Compound & Space group & Case & Functional & Remark & Result & lab value \\
\hline
orthorhombic Tl2201 (Tl2Ba2CuO6) & #64 & - & r2SCAN meta-GGA & - & volume 16.1 Å³/atom & volume = 15.87 Å³/atom (diffraction) \\
(001) monoclinic Gd3CI3 surface & #11 & terminated by 2 I, with Gd beneath & r²SCAN+rVV10 & - & surface energy 0.20 J/m2 & - \\
hexagonal In3AuPd5 & #193 & - & r2SCAN meta-GGA & - & mean Bader charge (Pd) -0.39 e; mean Bader charge (Au) -0.32 e; mean Bader charge (In) 0.76 e & - \\
orthorhombic Bi2Pd3As & #36 & - & r2SCAN meta-GGA & - & interband ε2 (0.5 eV) 85; interband ε2 (0.75 eV) 71; interband ε2 (1 eV) 53; interband ε2 (1.25 eV) 45; interband ε2 (1.5 eV) 36; interband ε2 (2 eV) 25 & - \\
rhombohedral gadolinium orthoferrite (GdFeO3) & #161 & - & r²SCAN+U & - & bulk modulus 150 GPa & GdFeO3 (orthorhombic perovskite, Pnma): bulk modulus = 182.9 GPa (single crystal, high-pressure single-crystal X-ray diffraction) \\
Cu3TaTe4 & P-43m & W on Ta's site & r²SCAN+rVV10 with HSE06 band edges & - & unpaired electrons (charge +1) 0.00; unpaired electrons (charge 0) 1; unpaired electrons (charge -1) 2 & - \\
orthorhombic IrPtSr2N2 & #47 & - & r2SCAN meta-GGA & - & shear modulus 53.3 GPa; Young's modulus 138 GPa; Poisson ratio 0.30; density 8.75 g/cm³; hydrostatic bulk modulus 101 GPa; universal anisotropy index 2.8 & - \\
monoclinic PbBaK2F6 & #14 & - & r2SCAN meta-GGA & - & volume 20.5 Å³/atom & - \\
trigonal Al2Cr3MoC2 & #156 & - & r2SCAN meta-GGA & - & volume 11.5 Å³/atom & - \\
triclinic copper(II) tungstate & - & - & SOGGA & not the ground state; doubtful & calculated widest gap near the Fermi level 1.964 eV & band gap = 2.3 eV (triclinic, wolframite-related, 300 K, optical absorption) \\
(100) orthorhombic Sn2Sr5As6 surface & #55 & - & r2SCAN meta-GGA & - & surface energy 0.50 J/m2 & - \\
triclinic CuAg2NaCl6 & #1 & - & HSE06 hybrid DFT & - & calculated least direct gap 1.11 eV & - \\
monoclinic Pt4Rh2Sb & #12 & - & r2SCAN meta-GGA & - & absorption of a small sphere in water (400 to 700 nm) 13 μm²/μm³; absorption of a small sphere in water (700 to 1350 nm) 2.8 μm²/μm³ & - \\
orthorhombic VCu3Se2S2 & #35 & at 300 K & r2SCAN meta-GGA & - & lattice thermal conductivity within one 100 nm grain (a) 4.0 W/(m K); lattice thermal conductivity within one 100 nm grain (b) 4.0 W/(m K); lattice thermal conductivity within one 100 nm grain (c) 3.8 W/(m K) & - \\
tetragonal CaRbCsCl4 & #107 & +2.4% biaxial strain in the (001) plane & DFT (PBEsol) & - & mean electronic relative permittivity 2.544; long-wavelength refractive index (mean over directions) 1.595; birefringence (extraordinary less ordinary index) 0.008 & - \\
trigonal SrGe4O9 & #150 & at 600 K & r2SCAN meta-GGA & - & median speed (heat carriers along the worst direction) 1.2 km/s; median lifetime (heat carriers along the worst direction) 1.6 ps & - \\
LaPt5 & P6/mmm & - & r2SCAN meta-GGA & - & electron phonon coupling lambda 0.45; three lowest branches share of lambda 30 %; superconducting temperature 0.41 K; superconducting temperature anisotropic 0.55 K; superconducting temperature by McMillan's formula 0.46 K; superconducting temperature by Allen and Dynes formula 0.47 K & - \\
tetragonal InAgCl4 & #112 & - & r²SCAN+rVV10 & - & distance to the next valence band 0.00 eV & - \\
tetragonal MoTl2SCl5 & #107 & - & r²SCAN+U+rVV10 shifted to the HSE06 gap & - & refractive index at 589 nm (across c) 2.41; refractive index at 589 nm (along c) 3.06 & - \\
(001) monoclinic Ni2Pt4Co3 surface & #12 & 15.0 Å film & r2SCAN meta-GGA & - & mean distance to the nearest neighbour 2.533 Å; distance between the film's outermost nuclei 13.90 Å; shortest distance between two atoms 2.476 Å & - \\
Ca3AsP2 & P-62m & neutral Ca-on-As antisite, 36-atom cell & optPBE-vdW & - & calculated widest gap near the Fermi level 0.230 eV; calculated gap between filled and empty levels 0.000 eV & - \\
Bi7AlGe8Te20 & P3m1 & no spin & r²SCAN+D4 & - & energy of formation -0.16 eV/atom & - \\
In2Ge & Fm-3m & - & r2SCAN meta-GGA & - & mean Fermi velocity 8.947 10⁵ m/s & - \\
orthorhombic chromium(III) arsenate (CrAsO4) & #65 & - & r²SCAN+SOC & - & orbital moments (spins along b, Cr) -0.022 μB; orbital moments (spins along c, Cr) -0.029 μB & - \\